* rhombohedral CS3Zn (No. 167): PBEsol (remark: without LO-TO splitting) highest phonon wavenumber at q = 0 (without LO–TO splitting) 913 1/cm
* rhombohedral CCaN2 (No. 166), biaxially strained by -0.75% in the (0001) plane: PBEsol (remark: without LO-TO splitting) highest phonon wavenumber at q = 0 (without LO–TO splitting) 2090 1/cm [measured: unstrained CCaN2 (R-3m): highest zone-centre phonon = 2031 cm⁻¹ (powder, IR absorption)]
* tetragonal Al3As2N (No. 119): PBEsol (remark: without LO-TO splitting) highest phonon wavenumber at q = 0 (without LO–TO splitting) 486 1/cm
* cubic OZn (No. 216), biaxially strained by +1.2% in the (001) plane: Tersoff (force field) (remark: without LO-TO splitting) highest phonon wavenumber at q = 0 (without LO–TO splitting) 693 1/cm [measured: OZn (P63mc): highest zone-centre phonon = 552 cm⁻¹ (the silent B1 mode, at 10 K, by inelastic neutron scattering, on a single crystal)]
* tetragonal InLiO2: PET-OMAD-S (machine-learned potential) (remark: without LO-TO splitting) highest phonon wavenumber at q = 0 (without LO–TO splitting) 555 1/cm
* CsCl-type GaRu: PET-OMAD-S (machine-learned potential) (remark: without LO-TO splitting) highest phonon wavenumber at q = 0 (without LO–TO splitting) 221 1/cm
* TiMo3 (Cmmm): PET-OMat-S (machine-learned potential) (remark: without LO-TO splitting) highest phonon wavenumber at q = 0 (without LO–TO splitting) 245 1/cm
* Heusler ZrCu2Al (Fm-3m): PET-OMAD-S (machine-learned potential) (remark: without LO-TO splitting) highest phonon wavenumber at q = 0 (without LO–TO splitting) 255 1/cm
* trigonal ordered Mg0.5Zn0.5Te (No. 156): PBEsol (remark: without LO-TO splitting) highest phonon wavenumber at q = 0 (without LO–TO splitting) 263 1/cm
* TiSiO4 (I-4m2): rigid-ion Morse (force field) (remark: without LO-TO splitting) highest phonon wavenumber at q = 0 (without LO–TO splitting) 851 1/cm
* tetragonal LiSe2Tl (No. 119): r2SCAN+rVV10 (remark: without LO-TO splitting) highest phonon wavenumber at q = 0 (without LO–TO splitting) 328 1/cm
* trigonal BaLiO4P (No. 159): r2SCAN (remark: without LO-TO splitting) highest phonon wavenumber at q = 0 (without LO–TO splitting) 1086 1/cm